compound; space group; system; expt.; theory; remark; result
MoIrGeSi; Cmmm; -; -; optPBE-vdW; -; density of electronic states g(E) within roughly 0.2 eV on either side of the Fermi level 0.585 states/eV per atom
thorium cobalt germanide ThCoGe; Cmcm, orthorhombic; -; -; r2SCAN; -; DOS at the Fermi level 0.63 per eV per atom
Mg4N2S; Cmcm, orthorhombic; -; -; r2SCAN; -; valence-band separation Ev1 − Ev2 0.00 eV
uranium oxide U2O5; C2/c, monoclinic; -; -; r2SCAN+U; -; net spin moment 0.00 μ_B/atom
C10H8CdCl2I2N2; P21/c, monoclinic; -; -; r2SCAN+rVV10; -; "44 component of the elastic stiffness tensor in Voigt notation 11.5 GPa; 55 component of the elastic stiffness tensor in Voigt notation 3.3 GPa; 66 component of the elastic stiffness tensor in Voigt notation 4.6 GPa; 15 component of the elastic stiffness tensor in Voigt notation -0.3 GPa; 25 component of the elastic stiffness tensor in Voigt notation -4.6 GPa; 35 component of the elastic stiffness tensor in Voigt notation -2.6 GPa"
Ca2Rh3Ir intermetallic; R-3m, rhombohedral; -; -; HSE06; -; calculated electronic band gap 0.00 eV
titanium tantalum selenide TiTaSe4; P2/m, monoclinic; -; -; r2SCAN+rVV10; -; "44 component of the elastic stiffness tensor in Voigt notation 6.6 GPa; 55 component of the elastic stiffness tensor in Voigt notation 6.3 GPa; 66 component of the elastic stiffness tensor in Voigt notation 52.0 GPa; 15 component of the elastic stiffness tensor in Voigt notation 0.7 GPa; 25 component of the elastic stiffness tensor in Voigt notation -0.8 GPa; 35 component of the elastic stiffness tensor in Voigt notation 0.2 GPa"
TaNb4Rh5 intermetallic; P4/mmm, tetragonal; -; -; r2SCAN; -; interband ε2 averaged over 800–2500 nm 24
Mo2S3Te; -; tungsten dopant on a molybdenum site (next to 4 S and 2 Te) in a sheet, sublattice concentration 1/12; -; PBEsol; doubtful; IP 6.06 eV
C7H7Cl5Ru; P-1; -; volume = 13.83 Å³/atom (173 K, diffraction); r2SCAN+rVV10; -; mean atomic volume 13.5 Å3/atom
lithium copper uranium sulfide LiCuUS3; Cmcm, orthorhombic; -; -; r2SCAN shifted to the HSE06 gap; -; "refractive index in the long-wavelength limit 2.48; clamped-ion dielectric permittivity ε(∞) 6.17; real refractive index (589 nm) 2.70; optical anisotropy Δn in the long-wavelength limit 0.304; 589 nm birefringence 0.443; direct absorption edge (α = 1 μm⁻¹) 2.49 eV"
francium manganese titanium sulfide Fr2MnTiS4; Fddd, orthorhombic; -; -; r2SCAN+rVV10; -; average electron effective mass 2.80 m₀
BaMnCuAs2; I-4m2; -; -; r2SCAN; -; "interband ε2 at 0.5 eV 18; interband ε2 at 0.75 eV 14; interband ε2 at 1 eV 7.8; interband ε2 at 1.25 eV 4.5; interband ε2 at 1.5 eV 4.1; interband ε2 at 2 eV 6.2"
Au8Ag3 intermetallic; C2/m, monoclinic; -; -; PBEsol; -; "density of electronic states g(E) within roughly 0.4 eV on either side of the Fermi level 0.272 states/eV per atom; G_VRH 31.06 GPa; VRH Young's modulus 87.51 GPa; polycrystalline Poisson's ratio ν (Hill average) 0.408; longitudinal acoustic velocity (polycrystalline average) 3.438 km s⁻¹; polycrystalline shear wave velocity 1.352 km s⁻¹"
BeSiAsP; Cc, monoclinic; (001) face, terminated by half a layer of BeSi over AsP, from the bulk band edges; -; HSE06; -; surface IP 5.19 eV
CaGeSi; P2/m, monoclinic; -; -; r2SCAN; -; "optical reflectivity R at 450 nm 51 %; optical reflectivity R at 550 nm 45 %; optical reflectivity R at 633 nm 42 %; optical reflectivity R at 650 nm 42 %"
Mg2TiO4; P4122; (001) surface, ending in half a plane of Mg over O, from the bulk band edges; -; r2SCAN; -; surface IP 6.50 eV
Pt5GeSb; P4/mmm; -; -; r2SCAN; -; interband ε2 averaged over 800–2500 nm 29
Hf2Se3; P21/m; -; -; r2SCAN; -; "free-carrier plasma frequency 0.70 eV; root-mean-square Fermi velocity 1.98 ×10⁵ m/s; resistivity–mean free path product (ρλ) 218 ×10⁻¹⁶ Ω m²; ωp,min 0.53 eV; largest principal value of ωp 0.84 eV; figure of merit ρλ along the optimal transport axis 147 ×10⁻¹⁶ Ω m²"
Ag6Zn5Ga intermetallic; Cmmm, orthorhombic; -; -; r2SCAN; -; "Ag 4d partial density of states at the Fermi level per eV per Ag atom 0.038; Zn 3d partial density of states at the Fermi level per eV per Zn atom 0.004; Ga 4s partial density of states at the Fermi level per eV per Ga atom 0.085; Ga 4p partial density of states at the Fermi level per eV per Ga atom 0.42"
iron arsenide FeAs4; C2221, orthorhombic; missing iron atom, in the growth environment that most promotes this defect; -; r2SCAN with HSE06 band edges; further charges may be stable; midgap formation energy 1.56 eV
Mn2OCl2; Fddd, orthorhombic; -; -; r2SCAN+U; -; formation enthalpy -1.71 eV atom⁻¹
barium uranium neptunium sulfide BaUNpS6; P-31c, trigonal; -; -; r2SCAN+rVV10; -; "per-atom electron population of the occupied Np(5f) states 3.9; band center ε_5f − E_VBM of occupied Np states -0.56 eV; per-atom electron population of the occupied S(3p) states 4.5; band center ε_3p − E_VBM of occupied S states -1.82 eV"
Ca2MgSn intermetallic; Fm-3m, cubic; -; -; r2SCAN; -; "interband ε2 at 3 eV 11; interband ε2 at 5 eV 4.3"